First-principles data

compound & symmetry & theory & energy above hull (E$_{hull}$) [meV per atom] & cohesive energy of the solid [eV per atom] & DOS at the Fermi level [per eV per atom] & Sommerfeld parameter γ from the bare DOS at E$_{F}$ [mJ/(mol K²)] & density [g cm⁻³] & experiment \\
\hline
orthorhombic YNiGe$_{3}$ & Cmmm & r2SCAN & 0.0 & 4.69 & 0.25 & 2.95 & 6.80 & Sommerfeld coefficient = 3.6 mJ/(mol K²) (from the heat capacity, on a single crystal) \\
CuMnSe2 & P1 & r2SCAN & 64 & 3.56 & 0.33 & 3.08 & 5.68 & - \\